Volume, by material and method

UB2O6 (C2/c): calculated: DFT (r2SCAN) 13.03 Å³/atom; r2SCAN+U 13.09 Å³/atom; DFT (PBEsol) 13.06 Å³/atom; r2SCAN+D4 12.65 Å³/atom; PBEsol+U+D4 12.67 Å³/atom | expt.: 12.85 Å³/atom (diffraction)
BaNd2CoO5 (Immm): calculated: DFT (r2SCAN) 14.71 Å³/atom; hybrid DFT (HSE06) 14.92 Å³/atom; DFT (PBEsol) 13.97 Å³/atom; PET-OMat-S (machine-learned potential) 15.29 Å³/atom; r2SCAN+U 15.01 Å³/atom | expt.: 14.87 Å³/atom (diffraction)
Cu3Fe2(SeO3)6 (P21/c): calculated: r2SCAN+U 13.45 Å³/atom | expt.: 13.42 Å³/atom (293 K, diffraction); 13.24 Å³/atom (293 K, diffraction)
C12H24AgI3S6 (C2/m): calculated: r2SCAN+rVV10 12.04 Å³/atom | expt.: 12.63 Å³/atom (290 K, diffraction)